Computed values

ZrNbSb in I4/mmm, +2% biaxial strain in the (100) plane, other dimensions held by PET-MAD-S 1.6 (machine-learned potential) -> lowest zone-center optical phonon frequency (negative if imaginary) 75.62 cm-1
zinc(II) oxide, +1% uniaxial deformation along [1-100] by r2SCAN -> lowest zone-center optical phonon frequency (negative if imaginary) 92.00 cm-1, directionally averaged lattice thermal conductivity κL at 300 K 48.79 W m⁻¹ K⁻¹, κph(300 K) perpendicular to the c axis 47.42 W m⁻¹ K⁻¹, c-axis phonon thermal conductivity κph at T = 300 K 51.55 W m⁻¹ K⁻¹, orientation-averaged phonon thermal conductivity at 300 K for isotopically pure material 54.12 W m⁻¹ K⁻¹; vs expt.: unstrained ZnO (P63mc): thermal conductivity = 54 W/(m K) (300 K, handbook value), thermal conductivity = 54 W/(m K) (single crystal, along c, 300 K); unstrained ZnO (wurtzite, P63mc): thermal conductivity = 60 W/(m K) (in the basal plane)
Hf4IrAu in P4/mmm, +1% uniaxial strain along [001] by HSE06 -> lowest zone-center optical phonon frequency (negative if imaginary) 63.48 cm-1
monoclinic InGa2BSb4 in Pm, #6, +2% biaxial strain parallel to (001) by r2SCAN -> lowest zone-center optical phonon frequency (negative if imaginary) 39.56 cm-1